formula & space group & case & functional & remark & top zone-centre optical mode [1/cm] & measured \\
\hline
rhombohedral Hg$_3$SnZnTe$_5$ & R3m & - & PET-OMat-S (machine-learned potential) & without LO-TO splitting & 134 & - \\
VAl2 & Cmmm & - & HSE12s & without LO-TO splitting & 410 & - \\
tetragonal ZrAgAl & I4mm & - & EAM (force field) & without LO-TO splitting & 229 & - \\
tetragonal CuGa$_4$AlTe$_8$ & P-42m & - & r2SCAN & without LO-TO splitting & 315 & - \\
tetragonal Zr$_3$Te & I-4 & - & r2SCAN & without LO-TO splitting & 221 & - \\
monoclinic ordered W$_{1.5}$Mo$_{1.5}$S$_{10}$ & Pm & - & r2SCAN+rVV10 & without LO-TO splitting & 473 & - \\
rhombohedral BaTiO3 & R3m & +0.8% biaxial strain in the (11-20) plane & r2SCAN & without LO-TO splitting & 551 & unstrained BaTiO3 (R3m): highest zone-centre phonon 522 cm⁻¹ (single crystal, Raman scattering) \\
BaSr3Mn4O12 & R-3m & - & r2SCAN & without LO-TO splitting & 770 & - \\
orthorhombic calcium peroxide (CaO$_2$) & Pna2$_1$ & - & r2SCAN & without LO-TO splitting & 888 & - \\
tetragonal GaOF & P4$_1$2$_1$2 & - & HSE06 & without LO-TO splitting & 787 & - \\
orthorhombic Zr$_4$CN & Cmmm & under biaxial strain of -2% in the (010) plane & HSEsol & without LO-TO splitting & 642 & - \\
zircon dysprosium vanadate & - & - & r2SCAN & without LO-TO splitting & 918 & highest zone-centre phonon 889 cm⁻¹ (Raman) \\
rhombohedral GaAlSe$_3$ & R3c & - & PBEsol & without LO-TO splitting & 306 & - \\
tetragonal GaZrSbO$_6$ & P4$_2$nm & - & r2SCAN & without LO-TO splitting & 801 & - \\
cubic cobalt triphosphide (CoP$_3$) & Im-3 & - & r2SCAN & without LO-TO splitting & 487 & - \\
LaRuRh2B & P4/mmm & - & PBEsol & without LO-TO splitting & 523 & - \\
orthorhombic TiWCoCu & Pmmm & ε = +2% along [001], all other strain components zero & r2SCAN & without LO-TO splitting & 323 & - \\
rhombohedral SnSb$_2$S$_2$Te$_2$ & R3m & - & rVV10 & without LO-TO splitting & 220 & - \\
orthorhombic Mo$_5$Pt & Cmmm & in the unit cell of V$_5$Pt & PBEsol & without LO-TO splitting & 321 & - \\
tetragonal YInV$_2$O$_8$ & I-4m2 & - & r2SCAN & without LO-TO splitting & 936 & - \\
tetragonal SrLa$_2$Ga$_3$ & P4/mmm & - & HSE06 & without LO-TO splitting & 135 & - \\
tetragonal Ca$_3$AlN$_3$ & P4/mmm & +2% strain applied along the [001] axis & PET-OMAD-S (machine-learned potential) & without LO-TO splitting & 917 & - \\
tetragonal magnesium sulfate (MgSO$_4$) & I-4 & +1% strain applied along the [001] axis & r2SCAN & without LO-TO splitting & 1125 & unstrained MgSO4 (Pnma): highest zone-centre phonon 1256 cm⁻¹ (powder, Raman spectroscopy) \\
orthorhombic MgScTiCSn & Pmmm & +1.5% strain applied along the [010] axis & MACE-MPA-0 (machine-learned potential) & without LO-TO splitting & 421 & - \\
Cd4MgSe4Te & Imm2 & - & PET-OMat-S (machine-learned potential) & without LO-TO splitting & 278 & - \\
alpha-gallium oxide & - & - & r2SCAN & without LO-TO splitting & 700 & Ga2O3 (corundum, R-3c): highest zone-centre phonon 686.7 cm⁻¹ (film, Raman scattering) \\
cubic SbRh$_3$ & Pm-3m & under biaxial strain of +2.4% in the (001) plane & r2SCAN & without LO-TO splitting & 225 & - \\
monoclinic ordered Mg$_{0.5}$Hg$_{0.5}$Se & Cm & - & r2SCAN+rVV10 & without LO-TO splitting & 258 & - \\
cubic Li$_2$ZnGe & F-43m & - & r2SCAN & without LO-TO splitting & 376 & - \\
tetragonal BeAu$_2$Br$_4$ & I-42m & - & r2SCAN & without LO-TO splitting & 466 & - \\
trigonal HfTaGaC & P-3m1 & - & HSE06 & without LO-TO splitting & 660 & - \\
orthorhombic V$_5$Si & Cmmm & - & PET-OMAD-S (machine-learned potential) & without LO-TO splitting & 391 & - \\